We ran r²SCAN on nickel(II) metavanadate(100) (P2_1/c, #14) and found that its surface energy is 0.78 J/m2.
When Al2 Cu1 Ir1 (Fm-3m, #225) is calculated with optB88-vdW, the formation energy is -0.58 eV/atom.
When Pb4 Th5 (P6_3/mcm, #193) is calculated with r²SCAN, the lattice constant a is 9.828 Å and the lattice constant c is 6.652 Å.
When ordered HgGe0.5Si0.5As2 (I-42m, #121) (on the lattice of Cd2GeSiAs4) is calculated with r²SCAN, the density of states within about 0.2 eV of the Fermi level is 0.147 states/eV per atom.
We ran r²SCAN on Pt3 V1 (Pm-3m, #221) and found that its largest atomic moment is 1.69 μB, its magnetisation is 0.27 T, its size of the spin polarisation at Fermi level is 62 % and its lead of parallel spins over the best other order is 41 meV per magnetic atom. Measurements on Pt3 V1 (Pm-3m) find a saturation moment per atom of 0.0253 μB (Cu3Au type, atomically ordered). Measurements on Pt3 V1 (phase not stated) find an ordered moment of 1 μB (for V, 1.7 K, atomically ordered).
When R3m NiS(11-20) on F-43m ZnTe(110) is calculated with r2SCAN+rVV10, the shortest distance across is 2.37 Å and the interface dipole is 0.56 eV.
When La2 O9 Ti3 (P-1, #2) is calculated with r²SCAN, the distance to the next valence band is 0.04 eV.
We ran r²SCAN on Co1 Zr2 (I4/mcm, #140) and found that its bulk modulus is 108 GPa. In the lab, Co1 Zr2 (I4/mcm) shows a bulk modulus of 100 GPa (tetragonal CuAl2-type, 303 K, high-pressure synchrotron XRD).
We ran r2SCAN+rVV10 on Br5 Eu2 Rb1 (I4/mcm, #140) (at 300 K) and found that its median speed (heat carriers along the best direction) is 1.4 km/s and its median lifetime (heat carriers along the best direction) is 4.4 ps.
We ran r²SCAN on Co5PdS8 (F-43m) and found that its density is 5.12 g/cm³.
We ran r2SCAN+rVV10 on Ag2NiVSe4 (P-42m) and found that its gap slope with pressure is -58.3 meV/GPa, its calculated gap slope with log volume is 1.70 eV, its calculated least direct gap slope with log volume is 1.29 eV, its log moment slope with log volume is 0.39 and its hydrostatic bulk modulus is 29.2 GPa.
We ran r²SCAN on strontium hydride chloride (P4/nmm, #129) and found that its rms displacement at 298 K (Sr, c) is 0.105 Å, its rms displacement at 298 K (Sr, perpendicular to c) is 0.092 Å, its rms displacement at 298 K (H, c) is 0.156 Å, its rms displacement at 298 K (H, perpendicular to c) is 0.155 Å, its rms displacement at 298 K (Cl, c) is 0.114 Å and its rms displacement at 298 K (Cl, perpendicular to c) is 0.112 Å.
When MoSi2(110) film on Si(001) substrate, Ni on the Mo site at the interface (1.12×10¹⁴ per cm²) is calculated with r²SCAN (remark: another sort of site lies lower; an idealized interface; this method failed its lab check), the segregation energy (from the interior of MoSi2) is -1.21 eV and the shift of the electron barrier (doped less clean) is 0.08 eV.
When NbNiZn (P63/mmc) is calculated with r²SCAN, the permittivity at 633 nm (ε1) is -4.2 and the permittivity at 633 nm (ε2) is 35.
When La1 Se4 V1 (P-1, #2) is calculated with r2SCAN+rVV10, the energy above hull is 137 meV/atom, the cohesive energy is 4.64 eV/atom and the density is 4.83 g/cm³.
We ran the study of a defect (r2SCAN+rVV10, against HSE06's band edges) on substitutional As on the S site (AsS) in ordered AgGaTe1.5S0.5 (C2, #5) and found that its defect's formation energy in mid-gap, under the growth that favours it is 0.50 eV and its defect's formation energy in mid-gap on its cheapest site, under the growth that favours it is 0.50 eV.
When Au1 Ca1 Sr1 Zn1 (Amm2, #38) is calculated with r²SCAN, the daylight through a 10 nm film is 52 %, the width of hyperbolic range is 0.00 eV and the mean interband ε2 from 800 to 2500 nm is 34.
When Ge1 Ni4 Ti1 (C2/m, #12) is calculated with r²SCAN, the interband ε2 (3 eV) is 21 and the interband ε2 (5 eV) is 9.8.
We ran r²SCAN on C5 Nb3 W2 (P-6m2, #187) and found that its density of states within about 0.2 eV of the Fermi level is 0.522 states/eV per atom.
When barium bromide iodide (Pnma, #62) is calculated with r2SCAN+rVV10, the mean phonon frequency (Ba) is 78 cm-1, the mean phonon frequency (I) is 68 cm-1 and the mean phonon frequency (Br) is 99 cm-1.
We ran r2SCAN+U on F12 Fr2 Rb1 V3 (R-3, #148) and found that its magnetic moment is 0.33 μB/atom.
When CH5NaO6P2 (P2_1/c, #14) is calculated with r2SCAN+rVV10, the energy above hull is 30 meV/atom, the cohesive energy is 4.50 eV/atom and the density is 2.19 g/cm³.
We ran PET-OMat-S (machine-learned potential) on Co1 Mo1 Si1 (F-43m, #216) and found that its bulk modulus is 177 GPa.
We ran HSE on TiNi5Cu2 (I4/mmm) (-1.6% biaxial strain in the (001) plane) and found that its calculated band gap is 0.00 eV.
When Ag1 Ca1 Zn3 (I4mm, #107) is calculated with r²SCAN, the width of hyperbolic range is 0.00 eV and the mean interband ε2 from 800 to 2500 nm is 37.
We ran r2SCAN+rVV10 on Pt1 Se4 Sn1 (P2/m, #10) (at 300 K) and found that its lattice thermal conductivity within one 100 nm grain (a) is 10 W/(m K), its lattice thermal conductivity within one 100 nm grain (b) is 12 W/(m K) and its lattice thermal conductivity within one 100 nm grain (c) is 0.74 W/(m K).
We ran r2SCAN+rVV10 shifted to the HSE06 gap on K1 Mn1 Np1 Te3 (P2_1/m, #11) and found that its refractive index at 589 nm (at 34° from a) is 2.50, its refractive index at 589 nm (along b) is 3.30 and its refractive index at 589 nm (at 49° from c) is 3.69.
When monoclinic rubidium dihydrogen orthophosphate (P2_1/m, #11) is calculated with r²SCAN, the electrons per atom (filled shells, Rb 4p) is 6.0, the band centre from the valence band top (filled shells, Rb 4p) is -8.31 eV, the electrons per atom (filled shells, H 1s) is 0.4, the band centre from the valence band top (filled shells, H 1s) is -7.77 eV, the electrons per atom (filled shells, P 3p) is 1.1 and the band centre from the valence band top (filled shells, P 3p) is -5.06 eV.
When γ′-trinickel aluminide (Pm-3m, #221) is calculated with PBE+D3, the bulk modulus is 200 GPa. Measurements on it find a bulk modulus of 179 GPa (from single-crystal elastic moduli).
We ran r²SCAN on ordered SrRh2Sn0.5Ge1.5 (P-4m2, #115) and found that its plasma frequency is 3.54 eV, its rms Fermi velocity is 4.58 ×10⁵ m/s, its resistivity times mean free path is 19.3 ×10⁻¹⁶ Ω m², its lowest plasma frequency is 2.01 eV, its highest plasma frequency is 4.10 eV and its resistivity times mean free path along best axis is 14.4 ×10⁻¹⁶ Ω m².
When Bi1 Ni2 Te2 (P6_3/mmc, #194) is calculated with r2SCAN+rVV10, the volume is 21.8 Å³/atom.
We ran r²SCAN on C1 Hf1 N1 Zr1 (P4/mmm, #123) and found that its lattice constant a is 3.263 Å, its lattice constant c is 4.605 Å, its density is 10.02 g/cm³ and its mean distance to the nearest neighbour is 2.302 Å.